Calculations on Cd2GeSe4 (Fmm2) with TASK yield a calculated band-gap energy of 2.61 eV.

In experiments on BaZrS3 (Pnma), the band gap is 1.88 eV (powder, diffuse reflectance). With HSE, we obtain for BaZrS3 (Cc) a calculated band-gap energy of 0.97 eV.

Calculations on Ti9S10 (P63/mmc) with r²SCAN+rVV10 yield a calculated band-gap energy of 0.00 eV.

Calculations on Cs3B3O4(OH)4·2H2O (Cmc21) with HSE yield a calculated band-gap energy of 6.11 eV.

Calculations on Na3SiO3(OH)·H2O (P21/c) with HSE yield a calculated band-gap energy of 5.76 eV.

Calculations on Ba3Fe2ScO9 (P-3m1) with HSE yield a calculated band-gap energy of 0.00 eV.

As measured, Ga0.6Al0.4As (alloy, F-43m) has a band gap of 1.92 eV (film, 296 K, band-edge photoluminescence peak energy, composition by AES). With GGA-PBEsol, we obtain for ordered Ga0.6Al0.4As (I-4m2) (lattice fixed to that of Ga3Al2P5) a calculated band-gap energy of 1.10 eV.

With mBEEF, we obtain for Na2AlH5 (P4/mmm) a calculated band-gap energy of 2.64 eV.

Experimentally, Cu2SiS3 (Cc) at ambient pressure has a band gap of 2.56 eV (powder). Calculations on monoclinic Cu2SiS3 (Cc) (at 2.5 gigapascals) with HSE yield a calculated band-gap energy of 2.66 eV.

With r²SCAN, we obtain for EuLu2Se3 (P-3m1) a calculated band-gap energy of 0.00 eV.

With HISS+SOC, we obtain for CaCu2Se2 (P-3m1) a calculated band-gap energy of 2.27 eV.

With HSE, we obtain for MnGaB (Cmmm) a calculated band-gap energy of 0.00 eV.

As measured, Bi2Se3 (phase not stated) has a band gap of 0.3 eV (approximate value). Calculations on guanajuatite (Bi2Se3) with r²SCANh yield a calculated band-gap energy of 1.65 eV.

With ωB97X, we obtain for NaCd2InS4 (I-42m) a calculated band-gap energy of 6.84 eV.

With r²SCAN, we obtain for BaGd2Si2S8 (Cc) a calculated band-gap energy of 2.50 eV.

Calculations on BaPb2Cl6 (P-31m) with HSE yield a calculated band-gap energy of 4.56 eV.